monolayer SrFI stacked on monolayer phosphorene / r2SCAN+rVV10 / E_bind: 12.2 meV Å⁻² / interface spacing: 3.70 angstrom / interface dipole (ID): -0.108 eV
Ba2NiRhO6 [Fm-3m] / HSE06 hybrid DFT / theoretical VBM–CBM gap: 1.24 eV
amorphous Zn46In26Zr15Ga13 oxide / r2SCAN+rVV10 (remark: a learned potential made the glass) / mass density: 5.88 g/cm³
Co3PdN [Pm-3m] / HSE06 hybrid DFT / stiffness matrix element C44: 48.79 GPa / max. atomic spin moment ms: 2.032 Bohr magnetons / Poisson's ratio νH in the Hill approximation: 0.374 / speed of sound (longitudinal, polycrystalline): 5.546 km s⁻¹ / polycrystalline shear wave velocity: 2.485 km s⁻¹ / θD^el: 373.5 K [observed: Co3PdN (Pm-3m): ordered moment 1.2 μB (film, for Co, magnetometry)]
Mo6RhAg [Pm-3] / r2SCAN meta-GGA / V/N: 15.5 Å³ per atom
ZrNiIr(101) surface [Imma], without spin polarization / r2SCAN meta-GGA / γ_surf: 2.33 J/m²
ordered CdS0.4Se0.6 [R3m] / r2SCAN meta-GGA / E_f: -0.78 eV atom⁻¹
SrV(BO3)2 [P-1] / r2SCAN+U / Néel temperature TN: 5.3 K / mean-field critical temperature: 9.4 K / paramagnetic Curie temperature θp: -1.8 K / bandwidth of spin-wave excitations: 6.8 meV / maximum spin-wave velocity: 2.5 km s⁻¹ / slowest spin-wave velocity vsw: 0.67 km s⁻¹
Mg4Rh2CuAu [R-3m] / r2SCAN meta-GGA / bare conduction-electron plasma energy Ep: 5.98 eV / smallest principal Drude plasma energy ħω_p: 5.83 eV / lowest plasmon energy: 11.41 eV / plasmonic quality factor −ε1/ε2 at 633 nm: 0.78 / total solar absorptance of an opaque surface: 31 % / visible light transmission (VLT) through a 10 nm film: 37 %
Ba4Sn2SeS7 [P1] / DFT (PBEsol) / static k value: 13.4
Ag3NbS4 [P-43m], titanium substituting for niobium (Ti_{Nb}), under the most favorable growth conditions for the defect / r2SCAN+rVV10 with HSE06 band edges (remark: further charges may be stable) / defect formation energy of the 0 charge state for EF at the valence band edge: 0.97 eV / defect formation energy of the -1 charge state for EF at the valence band edge: 1.34 eV
MgHfZnGa [Pmmm] / r2SCAN meta-GGA / interband ε2 at 0.5 eV: 26 / interband ε2 at 0.75 eV: 25 / interband ε2 at 1 eV: 21 / interband ε2 at 1.25 eV: 20 / interband ε2 at 1.5 eV: 18 / interband ε2 at 2 eV: 17